Simulation summary

Formula, Space group, System, Functional, Average volume per atom [Å³/atom], experiment
Sr2Rh3Zn, R-3m, -, DFT-r2SCAN, 19.1, -
CrFe3Ni12, "P4/mmm, tetragonal", -, DFT-r2SCAN, 10.9, -
SrY12Ni6, "Im-3, cubic", -, DFT-r2SCAN, 26.2, -
MgVN2, R-3m, spins alternating (10-11) planes, DFT-r2SCAN, 9.1, -
AgO, "C2/c, monoclinic", -, MACE-MPA-0 (machine-learned potential), 15.9, volume 13.33 Å³/atom (diffraction)
γ-AgI, -, -, revPBE+D3, 34.0, volume 34.31 Å³/atom (diffraction)
MgAt2, "P-3m1, trigonal", -, rev-vdW-DF2, 37.4, -
Ba2RhBi6, P-3m1, -, r2SCAN+rVV10, 31.4, -
InGa3P4, Pmm2, -, DFT-PBEsol, 21.3, -
CdSnBi2, "Fm-3m, cubic", P = 6 GPa, PET-MAD-S 1.6 (machine-learned potential), 25.6, -
Nb15MoO40F, "C2, monoclinic", -, DFT-r2SCAN, 13.9, -
NiMn2Se3, "P21/m, monoclinic", -, r2SCAN+rVV10, 19.3, -